Measured properties

| composition | conventional cell volume [Å³], experimental |
|---|---|
| NbN (ε, TiAs type, P63/mmc, Z = 4, 298 K) | 84.85 |
| KVP2S7 (C2, Z = 2, diffraction) | 512.9 |
| Sn (Fd-3m, 8 atoms per cell, 293 K, semiconducting tin) | 273.4 |
| UNi5 (UNi5 type (AuBe5 type), cubic, F-43m, Z = 4, X-ray diffraction) | 311.7 |
| Yb2Sn (P63/mmc, Z = 2, diffraction) | 176.5 |
| SmMnO3 (Pnma, 20 atoms per cell, diffraction) | 234.5 |
| MnTe (P63/mmc, 4 atoms per cell, diffraction) | 99.56 |
| MnN2O6 (Pa-3, 36 atoms per cell, diffraction) | 426.4 |
| UTl3 (fcc reflections; Cu3Au type suggested, Pm-3m, 4 atoms per cell, X-ray diffraction) | 102.2 |
| MgVCuO4 (Cmcm, Z = 4, single crystal, single-crystal X-ray diffraction) | 311.2 |
| H7C5Br2N2ClO (P21/c, 72 atoms per cell, 293 K, diffraction) | 949.9 |
| MoB (Cmcm, Z = 4) | 82.01 |
| PbO2 (P42/mnm, Z = 2, powder) | 83.27 |
| Ca3Cr2Si3O12 (garnet, Ia-3d, 160 atoms per cell, 299 K, X-ray diffraction) | 1728 |
| LiSmP4O12 (C2/c, Z = 4, 298 K, diffraction) | 904 |
| C15H19S6 (P-1, Z = 2, 294 K, diffraction) | 906 |
| ErHSO5 (P21/c, 64 atoms per cell, 90 K, diffraction) | 699.1 |
| SnBr2 (Pnma, 12 atoms per cell, X-ray powder diffraction) | 374.3 |
| MgO (Fm-3m, 8 atoms per cell, 300 K, diffraction) | 74.78 |
| Zr3PbC2 (P63/mmc, 12 atoms per cell, polycrystal, Rietveld refinement) | 197.6 |
| Tm2S3 (θ, Mn2O3 type, Ia-3, Z = 16) | 1929 |
| Ag2F (trigonal (C6), P-3m1, Z = 1) | 44.49 |
| PbGaBO4 (Pnma, Z = 4, X-ray diffraction) | 340 |
| UH6C2O9 (P21/c, 72 atoms per cell, diffraction) | 877.1 |